Calculated properties

Within PBEsol, zincblende BeS (F-43m) is found to have a mean κ_lat (T = 300 K) of 185.3 W/m·K and a lattice thermal conductivity (κxx + κyy + κzz)/3 at 300 K with one isotope per element of 205.3 W/m·K.
Pb2SnSTe2 (P-3m1) was studied in PBEsol, where its mean κ_lat (T = 300 K) equals 1.281 W/m·K, its in-plane (⊥ c) lattice thermal conductivity at 300 K equals 1.259 W/m·K, its κL along the c axis at 300 K equals 1.323 W/m·K, its lattice thermal conductivity (κxx + κyy + κzz)/3 at 300 K with one isotope per element equals 1.283 W/m·K and its frequency of the lowest Γ-point optical mode (negative values denote imaginary frequencies) equals 38.04 1/cm.
Within PET-MAD-S 1.6 (machine-learned potential), marcasite-type FeSe2 (Pnnm) (-1.2% biaxial strain in the (100) plane) is found to have a mean κ_lat (T = 300 K) of 29.22 W/m·K and a lattice thermal conductivity (κxx + κyy + κzz)/3 at 300 K with one isotope per element of 34.79 W/m·K. As measured, unstrained FeSe2 (Pnnm) has a thermal conductivity of 7.96 W/(m K) (polycrystal, 99.7% dense, 300 K, less the electrons' part, laser flash).
hexagonal diamond Si (P63/mmc) (at 2 GPa) was studied in PET-OMat-S (machine-learned potential), where its mean κ_lat (T = 300 K) equals 111.4 W/m·K, its in-plane (⊥ c) lattice thermal conductivity at 300 K equals 113.5 W/m·K, its κL along the c axis at 300 K equals 107.1 W/m·K and its lattice thermal conductivity (κxx + κyy + κzz)/3 at 300 K with one isotope per element equals 117.2 W/m·K. In the lab, Si (diamond cubic, Fd-3m) at ambient pressure shows a thermal conductivity of 150 W/(m K) (300 K). In the lab, Si (diamond, Fd-3m) at ambient pressure shows a thermal conductivity of 1.57 W/(cm K).
Within PBEsol, zinc-blende CdS (F-43m) (at 2 GPa) is found to have a mean κ_lat (T = 300 K) of 12.21 W/m·K and a lattice thermal conductivity (κxx + κyy + κzz)/3 at 300 K with one isotope per element of 12.80 W/m·K. Experiment gives CdS (P63mc) at ambient pressure a thermal conductivity of 0.2 W/(cm K) (300 K).
YBi2O4I (P4/mmm) was studied in PET-OMat-S (machine-learned potential), where its mean κ_lat (T = 300 K) equals 4.515 W/m·K, its in-plane (⊥ c) lattice thermal conductivity at 300 K equals 6.286 W/m·K, its κL along the c axis at 300 K equals 0.972 W/m·K and its lattice thermal conductivity (κxx + κyy + κzz)/3 at 300 K with one isotope per element equals 4.515 W/m·K.
Within PET-MAD-S 1.6 (machine-learned potential), ordered Mg0.25Zn0.75Te (I-42m) is found to have a mean κ_lat (T = 300 K) of 16.82 W/m·K, an in-plane (⊥ c) lattice thermal conductivity at 300 K of 17.29 W/m·K, a κL along the c axis at 300 K of 15.89 W/m·K and a lattice thermal conductivity (κxx + κyy + κzz)/3 at 300 K with one isotope per element of 17.50 W/m·K.
Within PBEsol, zincblende GaP (pressure: 1 GPa) is found to have a mean κ_lat (T = 300 K) of 108.7 W/m·K and a lattice thermal conductivity (κxx + κyy + κzz)/3 at 300 K with one isotope per element of 122.6 W/m·K. In experiments on GaP (F-43m) at ambient pressure, the thermal conductivity is 110 W/(m K) (300 K).
Within PET-MAD-S 1.6 (machine-learned potential), zinc-blende CdSe (F-43m) (+2.4% biaxial strain in the (001) plane) is found to have a mean κ_lat (T = 300 K) of 8.990 W/m·K, an in-plane (⊥ c) lattice thermal conductivity at 300 K of 9.197 W/m·K, a κL along the c axis at 300 K of 8.576 W/m·K and a lattice thermal conductivity (κxx + κyy + κzz)/3 at 300 K with one isotope per element of 9.229 W/m·K. As measured, CdSe (hexagonal, P63mc) has a thermal conductivity of 6.9 W/(m K) (single crystal, along c, undoped). As measured, unstrained CdSe (P63mc) has a thermal conductivity of 0.063 W/(cm K), or 6.3 W/(m K) (300 K). As measured, unstrained CdSe (hexagonal, point group 6mm, P63mc) has a thermal conductivity of 6.2 W/(m K) (single crystal, in the basal plane, 293 K).
Within PET-OMAD-S (machine-learned potential), B4 MgSe is found to have a mean κ_lat (T = 300 K) of 12.35 W/m·K, an in-plane (⊥ c) lattice thermal conductivity at 300 K of 11.71 W/m·K, a κL along the c axis at 300 K of 13.62 W/m·K and a lattice thermal conductivity (κxx + κyy + κzz)/3 at 300 K with one isotope per element of 12.98 W/m·K.
Within PBEsol, zincblende InP (pressure: 6 GPa) is found to have a mean κ_lat (T = 300 K) of 44.55 W/m·K and a lattice thermal conductivity (κxx + κyy + κzz)/3 at 300 K with one isotope per element of 44.99 W/m·K. Experimentally, InP (zincblende, F-43m) at ambient pressure has a thermal conductivity of 0.7 W/(cm K) (300 K).
Within PET-OMAD-S (machine-learned potential), cubic SrF2 (Fm-3m) (at 20 GPa) is found to have a mean κ_lat (T = 300 K) of 35.62 W/m·K and a lattice thermal conductivity (κxx + κyy + κzz)/3 at 300 K with one isotope per element of 35.87 W/m·K. Experiment gives SrF2 (Fm-3m) at ambient pressure a thermal conductivity of 8.07 W/(m K) (single crystal, 300 K).